{"formula": "Al₂CoRh", "sg": "Fm3̄m", "xc": "PET-OMAD-S (machine-learned potential)", "lowest optical phonon frequency at Γ (imaginary shown as negative) [1/cm]": 216.7, "average linear thermal expansion coefficient at room temperature [ppm/K]": 9.655, "Gruneisen gamma at room temperature": 1.814, "constant-pressure heat capacity at room temperature [J/(mol K)]": 89.16, "entropy at 298.15 K [J/(mol K)]": 94.12}
{"formula": "BeCdSe₂", "sg": "I4̄2d", "xc": "PBEsol", "lowest optical phonon frequency at Γ (imaginary shown as negative) [1/cm]": 58.54, "mean high-frequency relative permittivity": 6.975, "average linear thermal expansion coefficient at room temperature [ppm/K]": 6.348, "Gruneisen gamma at room temperature": 0.722, "constant-pressure heat capacity at room temperature [J/(mol K)]": 88.84, "entropy at 298.15 K [J/(mol K)]": 129.40}
{"formula": "cubic NbBaO₃", "case": "5 GPa", "xc": "PBEsol", "lowest optical phonon frequency at Γ (imaginary shown as negative) [1/cm]": 142.2, "average linear thermal expansion coefficient at room temperature [ppm/K]": 5.708, "Gruneisen gamma at room temperature": 1.423, "constant-pressure heat capacity at room temperature [J/(mol K)]": 101.40, "entropy at 298.15 K [J/(mol K)]": 106.00}
{"formula": "BaScCuTe3", "sg": "Cmcm", "xc": "r2SCAN", "lowest optical phonon frequency at Γ (imaginary shown as negative) [1/cm]": 43.91, "average linear thermal expansion coefficient at room temperature [ppm/K]": 16.21, "Gruneisen gamma at room temperature": 1.511, "constant-pressure heat capacity at room temperature [J/(mol K)]": 148.92, "entropy at 298.15 K [J/(mol K)]": 265.14}
{"formula": "t-ZrO₂", "case": "10 GPa", "xc": "r2SCAN", "lowest optical phonon frequency at Γ (imaginary shown as negative) [1/cm]": 155.6, "average linear thermal expansion coefficient at room temperature [ppm/K]": 7.239, "CTE perpendicular to c at room temperature [ppm/K]": 6.606, "c-axis coefficient of thermal expansion (CTE) at room temperature [ppm/K]": 8.503, "Gruneisen gamma at room temperature": 1.827, "constant-pressure heat capacity at room temperature [J/(mol K)]": 55.53, "measured": "ZrO2 (tetragonal (Y-TZP), P42/nmc) at ambient pressure: linear thermal expansion coefficient 10 10⁻⁶/K (ceramic, yttria-stabilised); ZrO2 (tetragonal, P42/nmc) at ambient pressure: linear thermal expansion coefficient 11.4 10⁻⁶/K (along c, yttria-stabilised), heat capacity 51.6 J/(mol K) (ceramic, 298 K)"}
{"formula": "PbSnSi₂O₈", "sg": "Cmmm", "xc": "PET-OMAD-S (machine-learned potential)", "lowest optical phonon frequency at Γ (imaginary shown as negative) [1/cm]": 84.84, "average linear thermal expansion coefficient at room temperature [ppm/K]": 5.014, "Gruneisen gamma at room temperature": 1.143, "constant-pressure heat capacity at room temperature [J/(mol K)]": 213.0, "entropy at 298.15 K [J/(mol K)]": 189.5}
{"formula": "GeSi₅", "sg": "Imm2", "xc": "r2SCAN", "lowest optical phonon frequency at Γ (imaginary shown as negative) [1/cm]": 126.1, "average linear thermal expansion coefficient at room temperature [ppm/K]": 3.275, "Gruneisen gamma at room temperature": 0.559, "constant-pressure heat capacity at room temperature [J/(mol K)]": 121.92, "entropy at 298.15 K [J/(mol K)]": 123.30}
{"formula": "CdSbP", "sg": "I2₁2₁2₁", "xc": "r2SCAN", "lowest optical phonon frequency at Γ (imaginary shown as negative) [1/cm]": 50.04, "average linear thermal expansion coefficient at room temperature [ppm/K]": 8.323, "Gruneisen gamma at room temperature": 0.658, "constant-pressure heat capacity at room temperature [J/(mol K)]": 70.44, "entropy at 298.15 K [J/(mol K)]": 114.81}
{"formula": "FeMg₂H₆", "sg": "Fm3̄m", "case": "20 GPa", "xc": "PET-OMAD-S (machine-learned potential)", "lowest optical phonon frequency at Γ (imaginary shown as negative) [1/cm]": 304.7, "average linear thermal expansion coefficient at room temperature [ppm/K]": 9.040, "Gruneisen gamma at room temperature": 1.471, "constant-pressure heat capacity at room temperature [J/(mol K)]": 89.496, "entropy at 298.15 K [J/(mol K)]": 64.089, "measured": "FeMg2H6 (Fm-3m) at ambient pressure: linear thermal expansion coefficient 19.5 10⁻⁶/K (powder, 295 K, high-temperature X-ray diffraction)"}
{"formula": "ordered Ge₀.₂₅Si₀.₇₅O₂", "sg": "C2/m", "xc": "r2SCAN", "lowest optical phonon frequency at Γ (imaginary shown as negative) [1/cm]": 216.7, "average linear thermal expansion coefficient at room temperature [ppm/K]": 4.152, "Gruneisen gamma at room temperature": 1.229, "constant-pressure heat capacity at room temperature [J/(mol K)]": 43.59, "entropy at 298.15 K [J/(mol K)]": 26.976}
{"formula": "AlAg₂BSe₄", "sg": "I4̄", "xc": "PET-OMAD-S (machine-learned potential)", "lowest optical phonon frequency at Γ (imaginary shown as negative) [1/cm]": 23.41, "average linear thermal expansion coefficient at room temperature [ppm/K]": 10.32, "Gruneisen gamma at room temperature": 1.222, "constant-pressure heat capacity at room temperature [J/(mol K)]": 181.04, "entropy at 298.15 K [J/(mol K)]": 278.32}
{"formula": "IrVHf₂O₈", "sg": "Cmm2", "xc": "r2SCAN", "lowest optical phonon frequency at Γ (imaginary shown as negative) [1/cm]": 75.99, "average linear thermal expansion coefficient at room temperature [ppm/K]": 2.783, "Gruneisen gamma at room temperature": 0.745, "constant-pressure heat capacity at room temperature [J/(mol K)]": 224.4, "entropy at 298.15 K [J/(mol K)]": 219.5}
{"formula": "NiP2", "sg": "Pnnm", "xc": "PET-OMAD-S (machine-learned potential)", "lowest optical phonon frequency at Γ (imaginary shown as negative) [1/cm]": 154.8, "average linear thermal expansion coefficient at room temperature [ppm/K]": 7.748, "Gruneisen gamma at room temperature": 1.232, "constant-pressure heat capacity at room temperature [J/(mol K)]": 63.81, "entropy at 298.15 K [J/(mol K)]": 61.95, "measured": "NiP2 (C2/c): standard entropy 73.3 J/(mol K) (298 K); NiP2 (cubic pyrite type, Pa-3): heat capacity 66.96 J/(mol K) (ceramic, 303.64 K, calorimetry with 4He cooling)"}
{"formula": "In₄PAs₂Sb", "sg": "R3m", "xc": "PBEsol", "lowest optical phonon frequency at Γ (imaginary shown as negative) [1/cm]": 29.24, "average linear thermal expansion coefficient at room temperature [ppm/K]": 5.321, "Gruneisen gamma at room temperature": 0.627, "constant-pressure heat capacity at room temperature [J/(mol K)]": 189.84, "entropy at 298.15 K [J/(mol K)]": 310.08}
{"formula": "RuSr₂H₆", "sg": "Fm3̄m", "xc": "PET-OMAD-S (machine-learned potential)", "lowest optical phonon frequency at Γ (imaginary shown as negative) [1/cm]": 130.0, "average linear thermal expansion coefficient at room temperature [ppm/K]": 17.11, "Gruneisen gamma at room temperature": 1.381, "constant-pressure heat capacity at room temperature [J/(mol K)]": 117.09, "entropy at 298.15 K [J/(mol K)]": 133.56}
{"formula": "Pt₂Ir", "sg": "P3̄m1", "xc": "PET-OMAD-S (machine-learned potential)", "lowest optical phonon frequency at Γ (imaginary shown as negative) [1/cm]": 85.75, "average linear thermal expansion coefficient at room temperature [ppm/K]": 5.510, "CTE perpendicular to c at room temperature [ppm/K]": 4.247, "c-axis coefficient of thermal expansion (CTE) at room temperature [ppm/K]": 8.037, "Gruneisen gamma at room temperature": 1.773, "constant-pressure heat capacity at room temperature [J/(mol K)]": 72.93}
{"formula": "ordered Ge₀.₇₅Si₀.₂₅O₂", "sg": "C2/m", "xc": "r2SCAN", "lowest optical phonon frequency at Γ (imaginary shown as negative) [1/cm]": 180.2, "average linear thermal expansion coefficient at room temperature [ppm/K]": 4.610, "Gruneisen gamma at room temperature": 1.202, "constant-pressure heat capacity at room temperature [J/(mol K)]": 48.45, "entropy at 298.15 K [J/(mol K)]": 35.01}
{"formula": "TiSiC₂", "sg": "P6₃mc", "xc": "PBEsol", "lowest optical phonon frequency at Γ (imaginary shown as negative) [1/cm]": 103.1, "average linear thermal expansion coefficient at room temperature [ppm/K]": 2.239, "Gruneisen gamma at room temperature": 0.535, "constant-pressure heat capacity at room temperature [J/(mol K)]": 64.40, "entropy at 298.15 K [J/(mol K)]": 52.04}
{"formula": "In₂Pd", "sg": "Fm3̄m", "xc": "PBEsol", "lowest optical phonon frequency at Γ (imaginary shown as negative) [1/cm]": 131.2, "average linear thermal expansion coefficient at room temperature [ppm/K]": 13.46, "Gruneisen gamma at room temperature": 1.941, "constant-pressure heat capacity at room temperature [J/(mol K)]": 75.30, "entropy at 298.15 K [J/(mol K)]": 126.99}
{"formula": "PtNbSi", "sg": "Pnma", "xc": "PBEsol", "lowest optical phonon frequency at Γ (imaginary shown as negative) [1/cm]": 82.61, "average linear thermal expansion coefficient at room temperature [ppm/K]": 7.561, "Gruneisen gamma at room temperature": 2.107, "constant-pressure heat capacity at room temperature [J/(mol K)]": 69.51, "entropy at 298.15 K [J/(mol K)]": 89.79}
{"formula": "HfO2", "sg": "P42/nmc", "case": "at 2.5 GPa", "xc": "r2SCAN", "lowest optical phonon frequency at Γ (imaginary shown as negative) [1/cm]": 85.71, "average linear thermal expansion coefficient at room temperature [ppm/K]": 9.133, "CTE perpendicular to c at room temperature [ppm/K]": 7.781, "c-axis coefficient of thermal expansion (CTE) at room temperature [ppm/K]": 11.84, "Gruneisen gamma at room temperature": 2.032, "constant-pressure heat capacity at room temperature [J/(mol K)]": 56.94, "measured": "HfO2 (monoclinic, baddeleyite type, P21/c) at ambient pressure: linear thermal expansion coefficient 5.85 10⁻⁶/K; HfO2 (phase not stated) at ambient pressure: linear thermal expansion coefficient 5.85 10⁻⁶/K, heat capacity 60.25 J/(mol K) (298.15 K)"}
{"formula": "B3P2Sb", "sg": "Imm2", "xc": "PBEsol", "lowest optical phonon frequency at Γ (imaginary shown as negative) [1/cm]": 171.0, "average linear thermal expansion coefficient at room temperature [ppm/K]": 3.512, "Gruneisen gamma at room temperature": 0.758, "constant-pressure heat capacity at room temperature [J/(mol K)]": 97.32, "entropy at 298.15 K [J/(mol K)]": 81.72}
{"formula": "Al4PAs2Sb", "sg": "Pmm2", "xc": "PET-OMAD-S (machine-learned potential)", "lowest optical phonon frequency at Γ (imaginary shown as negative) [1/cm]": 65.33, "average linear thermal expansion coefficient at room temperature [ppm/K]": 3.897, "Gruneisen gamma at room temperature": 0.495, "constant-pressure heat capacity at room temperature [J/(mol K)]": 176.32, "entropy at 298.15 K [J/(mol K)]": 223.60}
{"formula": "GaAg₃", "sg": "Pm3̄m", "xc": "r2SCAN", "lowest optical phonon frequency at Γ (imaginary shown as negative) [1/cm]": 84.73, "average linear thermal expansion coefficient at room temperature [ppm/K]": 24.45, "Gruneisen gamma at room temperature": 2.965, "constant-pressure heat capacity at room temperature [J/(mol K)]": 105.04, "entropy at 298.15 K [J/(mol K)]": 183.04}
{"formula": "InAlPBi", "sg": "P2221", "xc": "PBEsol", "lowest optical phonon frequency at Γ (imaginary shown as negative) [1/cm]": 33.74, "average linear thermal expansion coefficient at room temperature [ppm/K]": 3.833, "Gruneisen gamma at room temperature": 0.448, "constant-pressure heat capacity at room temperature [J/(mol K)]": 92.20, "entropy at 298.15 K [J/(mol K)]": 146.60}
{"formula": "WB4", "sg": "P63/mmc", "xc": "PBEsol", "lowest optical phonon frequency at Γ (imaginary shown as negative) [1/cm]": 94.51, "average linear thermal expansion coefficient at room temperature [ppm/K]": 4.008, "Gruneisen gamma at room temperature": 1.242, "constant-pressure heat capacity at room temperature [J/(mol K)]": 71.90, "entropy at 298.15 K [J/(mol K)]": 54.40}
{"formula": "InGaAlN3", "sg": "Cm", "xc": "PET-OMAD-S (machine-learned potential)", "lowest optical phonon frequency at Γ (imaginary shown as negative) [1/cm]": 129.4, "average linear thermal expansion coefficient at room temperature [ppm/K]": 3.545, "Gruneisen gamma at room temperature": 0.740, "constant-pressure heat capacity at room temperature [J/(mol K)]": 106.92, "entropy at 298.15 K [J/(mol K)]": 103.32}
{"formula": "In₃Mg", "sg": "Pm3̄m", "xc": "r2SCAN", "lowest optical phonon frequency at Γ (imaginary shown as negative) [1/cm]": 61.05, "average linear thermal expansion coefficient at room temperature [ppm/K]": 27.46, "Gruneisen gamma at room temperature": 2.210, "constant-pressure heat capacity at room temperature [J/(mol K)]": 104.36, "entropy at 298.15 K [J/(mol K)]": 197.28}
{"formula": "RuPSe", "sg": "P2₁/c", "xc": "PET-OMAD-S (machine-learned potential)", "lowest optical phonon frequency at Γ (imaginary shown as negative) [1/cm]": 124.3, "average linear thermal expansion coefficient at room temperature [ppm/K]": 5.937, "Gruneisen gamma at room temperature": 1.246, "constant-pressure heat capacity at room temperature [J/(mol K)]": 66.24, "entropy at 298.15 K [J/(mol K)]": 69.48}
{"formula": "WScN₃", "sg": "P2₁/m", "xc": "PBEsol", "lowest optical phonon frequency at Γ (imaginary shown as negative) [1/cm]": 84.54, "average linear thermal expansion coefficient at room temperature [ppm/K]": 6.384, "Gruneisen gamma at room temperature": 0.717, "constant-pressure heat capacity at room temperature [J/(mol K)]": 89.75, "entropy at 298.15 K [J/(mol K)]": 89.50}
{"formula": "HfGeTe", "sg": "P4/nmm", "xc": "PBEsol", "lowest optical phonon frequency at Γ (imaginary shown as negative) [1/cm]": 77.38, "average linear thermal expansion coefficient at room temperature [ppm/K]": 10.13, "Gruneisen gamma at room temperature": 1.659, "constant-pressure heat capacity at room temperature [J/(mol K)]": 73.44, "entropy at 298.15 K [J/(mol K)]": 109.65}
{"formula": "GaAgS₂", "sg": "Cc", "xc": "PBEsol", "remark": "doubtful: it relaxed to a cell whose proportions differ from the given one's by over 8%", "lowest optical phonon frequency at Γ (imaginary shown as negative) [1/cm]": 33.02, "average linear thermal expansion coefficient at room temperature [ppm/K]": 5.479, "Gruneisen gamma at room temperature": 0.660, "constant-pressure heat capacity at room temperature [J/(mol K)]": 91.16, "entropy at 298.15 K [J/(mol K)]": 135.84, "measured": "GaAgS2 (I-42d): heat capacity 97.6 J/(mol K) (292 K), standard entropy 145.1 J/(mol K) (298 K, EMF); GaAgS2 (chalcopyrite, I-42d): linear thermal expansion coefficient 3.33 10⁻⁶/K (301 K, average over axes, X-ray powder diffraction)"}